Calculated properties

formula & space group & system & experiment & functional & result \\
\hline
AgSb4Se7 & P-3m1 & - & - & r2SCAN+rVV10 & second-order elastic constant C$_{11}$ 83.9 GPa; second-order elastic constant C$_{12}$ 33.9 GPa; second-order elastic constant C$_{13}$ 23.4 GPa; second-order elastic constant C$_{33}$ 42.7 GPa; second-order elastic constant C$_{44}$ 14.0 GPa; second-order elastic constant C$_{14}$ 4.4 GPa \\
Ga$_8$FeY$_2$ & P4/mmm, No. 123 & - & - & r²SCAN & EFG V$_{zz}$ (Y) -0.28 ×10²¹ V/m²; asymmetry parameter of the electric field gradient at Y 0.00; EFG V$_{zz}$ (Fe) 0.97 ×10²¹ V/m²; asymmetry parameter of the electric field gradient at Fe 0.00 \\
LaSc3Cu8 & P3m1 & - & - & r²SCAN & nearest-neighbour spacing d(Cu–Cu) 2.46 angstrom; Sc–Cu nearest-neighbor distance 2.75 angstrom; La–Cu nearest-neighbor distance 2.99 angstrom \\
ZrCoSi & P4/nmm & - & - & r²SCAN & Co–Si nearest-neighbor distance 2.32 angstrom; Zr–Si nearest-neighbor distance 2.75 angstrom \\
Ni$_3$Zr$_3$Sb$_4$ & I$\bar{4}$3d, No. 220 & - & - & r2SCAN with spin–orbit coupling & VB spin splitting 4 meV; SOC-induced conduction-band spin splitting 0.00 meV \\
WAs2 & C2/m & +3% uniaxial strain along [010], other dimensions held & - & HSE06 & electronic density of states near the Fermi level (within about 0.2 eV) 0.257 states/eV per atom; E$_{strained}$ − E$_{unstrained}$ 11.50 meV atom⁻¹; axial stress under uniaxial loading (tensile positive) 6.910 GPa \\
Bi$_2$Pb$_2$Te$_4$S & P$\bar{3}$m1, No. 164 & - & - & HSE06 & calculated VBM–CBM gap 0.96 eV \\
double perovskite bismuth nickel manganese oxide & P2$_1$/c, No. 14 & - & - & r2SCAN+U & Mn–O nearest-neighbor distance 1.92 angstrom; Ni–O nearest-neighbor distance 2.05 angstrom; Bi–O nearest-neighbor distance 2.31 angstrom \\
Zr$_4$CSb$_2$As & P$\bar{3}$m1, No. 164 & 121Sb Mössbauer spectroscopy & - & r²SCAN & Sb Mössbauer isomer shift with respect to InSb 1.19 mm/s; quadrupole coupling eQV_zz at the Sb site 3.29 mm/s; EFG V$_{zz}$ (Sb) -7.51 ×10²¹ V/m²; asymmetry parameter of the electric field gradient at Sb 0.00 \\
Ag$_2$Ni$_3$Ba & P6/mmm, No. 191 & in the unit cell of BaPt$_3$Ag$_2$ & - & LDA & net magnetic moment μ 0.02 μB per atom \\
GaLi$_3$As$_2$ & Ibam, No. 72 & - & - & r²SCAN & EFG V$_{zz}$ (Ga) 1.73 ×10²¹ V/m²; asymmetry parameter of the electric field gradient at Ga 0.01; magnitude of the Ga quadrupole coupling constant 7.17 MHz; highest-frequency Ga NQR line 3.58 MHz; EFG V$_{zz}$ (As) -13.8 ×10²¹ V/m²; asymmetry parameter of the electric field gradient at As 0.30 \\
calcium magnesium tungstate & P2$_1$/c, No. 14 & - & - & AK13 & onset energy of strong light absorption (abs. coeff. 10/μm) 4.073 eV; reflectance at 589 nm 13.38 %; n(589 nm) 2.153; extinction coefficient at 589 nm 0.000; n(193 nm) 1.050; extinction coefficient at 193 nm 0.471 \\
KLuMnS3 & Cmcm & - & - & r²SCAN & calculated smallest direct gap 2.20 eV \\
GGG (gadolinium gallium garnet) & - & - & volume = 11.87 Å³/atom (diffraction) & PBEsol & volume per atom 11.8 Å^3/atom \\
Bi$_4$Au$_3$Y$_3$ & I$\bar{4}$3d, No. 220 & C atom occupying a Bi lattice site, at the chemical potential limit most favorable to the defect & - & r2SCAN+rVV10 with HSE06 band edges & E$_f$(q = +1, E$_F$ = E$_{VBM}$) 4.22 eV; E$_f$(q = 0, E$_F$ = E$_{VBM}$) 4.43 eV; E$_f$(q = -1, E$_F$ = E$_{VBM}$) 4.71 eV \\
TaInO$_3$ & R$\bar{3}$, No. 148 & - & - & r2SCANh & electronic contribution to the dielectric constant 4.99; min. optical phonon freq. (Γ point) 46 cm^-1; highest Γ-point phonon frequency including LO–TO splitting 777 cm^-1 \\